Hf6Co16Ge7 (Mg6Cu16Si7 type, Fm-3m, Z = 4) by measurement -> unit cell volume 1547 Å³, or 13.34 Å³ per atom
Ca2Ga2GeO7 (tetragonal melilite-type, P-421m, 24 atoms per cell, X-ray diffraction) by measurement -> unit cell volume 324.6 Å³, or 13.53 Å³ per atom
(NH4)2SiF6 (K2PtCl6 type, Fm-3m, Z = 4) by measurement -> unit cell volume 588.5 Å³, or 8.65 Å³ per atom
CuInSe2 (I-42d, Z = 4, 300 K, powder X-ray diffraction) by measurement -> unit cell volume 388.8 Å³, or 24.30 Å³ per atom
NbRhGa (P63/mmc, Z = 2, Guinier powder XRD) by measurement -> unit cell volume 90.67 Å³, or 15.11 Å³ per atom
B (P42/nnm, 50 atoms per cell, diffraction) by measurement -> unit cell volume 384.2 Å³, or 7.68 Å³ per atom
MoH7C5NO7 (Pnma, Z = 4, 291 K, diffraction) by measurement -> unit cell volume 901 Å³, or 10.73 Å³ per atom
SrPdIn2 (Cmcm, 16 atoms per cell, powder, X-ray diffraction) by measurement -> unit cell volume 387.1 Å³, or 24.19 Å³ per atom
Nd2NiO4 (I4/mmm, 14 atoms per cell, diffraction) by measurement -> unit cell volume 181.4 Å³, or 12.96 Å³ per atom
ZnS (β, F-43m, 8 atoms per cell) by measurement -> unit cell volume 159.2 Å³, or 19.90 Å³ per atom
Ti4S5 (hexagonal, P63/mmc, Z = 2) by measurement -> unit cell volume 296.3 Å³, or 16.46 Å³ per atom
EuCr2As2 (ThCr2Si2-type tetragonal, I4/mmm, Z = 2, 300 K, powder XRD) by measurement -> unit cell volume 195.1 Å³, or 19.51 Å³ per atom
LiEu3SiCl3O4 (Pmna, 48 atoms per cell, diffraction) by measurement -> unit cell volume 906.2 Å³, or 18.88 Å³ per atom
SnP2H16C6Cl2 (P-1, Z = 2, 100 K, diffraction) by measurement -> unit cell volume 596.5 Å³, or 11.05 Å³ per atom
Na3GdB2O6 (P21/c, Z = 4, 293 K, diffraction) by measurement -> unit cell volume 577.7 Å³, or 12.04 Å³ per atom
MgTi2O5 (alloy, Cmcm, Z = 4, powder X-ray diffraction) by measurement -> unit cell volume 364.8 Å³, or 11.40 Å³ per atom